DFT-r2SCAN gives Y2IrIn [P4/mmm, tetragonal] an energy above the convex hull of 43 meV/atom, an E_coh per atom of 5.20 eV/atom, a DOS(EF) of 0.48 per eV per atom, a Sommerfeld constant without mass enhancement of 4.52 mJ/(mol K²), a density ρ of 8.58 g/cm^3 and a formation energy E_f calculated with spin–orbit coupling (SOC) of -0.745 eV/atom.
DFT-r2SCAN predicts that Ag3InGa2O6 [C2/m, monoclinic] has a mean coefficient of linear thermal expansion at room temperature of 7.113 10⁻⁶/K, a Grüneisen constant γ at room temperature of 1.181, an isobaric heat capacity Cp at room temperature of 242.5 J/(mol K) and a third-law entropy at 298.15 K of 280.8 J/(mol K).
DFT-r2SCAN gives molybdenum diarsenide (MoAs2) [C2/m, monoclinic] a wavenumber of the lowest-lying optical phonon at the Brillouin zone centre (negative if imaginary) of 141.7 cm⁻¹, a mean coefficient of linear thermal expansion at room temperature of 8.185 10⁻⁶/K, a Grüneisen constant γ at room temperature of 1.603, an isobaric heat capacity Cp at room temperature of 70.98 J/(mol K) and a third-law entropy at 298.15 K of 87.93 J/(mol K).
r²SCAN+U predicts that cobalt carbonate (CoCO3) [Pnma, orthorhombic] has a CV,m at 50 K of 9.5 J/(mol K), a CV,m at 100 K of 32.5 J/(mol K), a CV,m at 200 K of 61.5 J/(mol K), a CV,m at 298 K of 77.0 J/(mol K), a CV,m at 600 K of 103.0 J/(mol K) and a CV,m at 1000 K of 115.0 J/(mol K). In the lab, CoCO3 (R-3c) shows a heat capacity of 80.1 J/(mol K) (298 K).
DFT-r2SCAN predicts that Ca2La3NpN6 [P-1, triclinic] has an energy above the convex hull of 39 meV/atom, an E_coh per atom of 5.55 eV/atom, a DOS(EF) of 0.008 per eV per atom, a Sommerfeld constant without mass enhancement of 0.22 mJ/(mol K²), a density ρ of 6.74 g/cm^3 and a formation energy E_f calculated with spin–orbit coupling (SOC) of -1.470 eV/atom.
PBEsol+DMFT gives delafossite PdCoO2 [R-3m] a Sommerfeld coefficient γ of 1.272 mJ/(mol K²). In the lab, PdCoO2 (R-3m) shows a Sommerfeld coefficient of 1.28 mJ/(mol K²).
PBEsol+DMFT predicts that NbMoW2Ru4Co8 [I4mm, tetragonal] has a Sommerfeld coefficient γ of 37.02 mJ/(mol K²).
r²SCAN+rVV10 predicts that hafnium ditelluride (HfTe2) [P63mc, hexagonal] has an energy above the convex hull of 7 meV/atom, an E_coh per atom of 4.87 eV/atom, a DOS(EF) of 0.14 per eV per atom, a Sommerfeld constant without mass enhancement of 0.96 mJ/(mol K²), a density ρ of 7.65 g/cm^3 and a formation energy E_f calculated with spin–orbit coupling (SOC) of -0.972 eV/atom.
r²SCAN+rVV10 gives Hf2CBi2 [R-3m, rhombohedral] an energy above the convex hull of 0.0 meV/atom, an E_coh per atom of 5.88 eV/atom, a DOS(EF) of 0.32 per eV per atom, a Sommerfeld constant without mass enhancement of 3.75 mJ/(mol K²), a density ρ of 11.89 g/cm^3 and a formation energy E_f calculated with spin–orbit coupling (SOC) of -0.640 eV/atom.
DFT-r2SCAN gives BaZn2(BO3)2 [P212121, orthorhombic] a S_vib at 50 K of 25 J/(mol K), a S_vib at 100 K of 73 J/(mol K), a S_vib at 200 K of 157 J/(mol K), a S_vib at 298 K of 224 J/(mol K), a S_vib at 600 K of 373 J/(mol K) and a S_vib at 1000 K of 500 J/(mol K).
DFT-r2SCAN predicts that SrRhPdSn2 [I-4m2, tetragonal] has an energy above the convex hull of 48 meV/atom, an E_coh per atom of 4.24 eV/atom, a DOS(EF) of 0.59 per eV per atom, a Sommerfeld constant without mass enhancement of 7.00 mJ/(mol K²), a density ρ of 7.59 g/cm^3 and a formation energy E_f calculated with spin–orbit coupling (SOC) of -0.662 eV/atom.
DFT-r2SCAN gives BaRhGa6 [P4/mmm, tetragonal] an energy above the convex hull of 33 meV/atom, an E_coh per atom of 3.57 eV/atom, a DOS(EF) of 0.37 per eV per atom, a Sommerfeld constant without mass enhancement of 6.96 mJ/(mol K²) and a density ρ of 6.88 g/cm^3.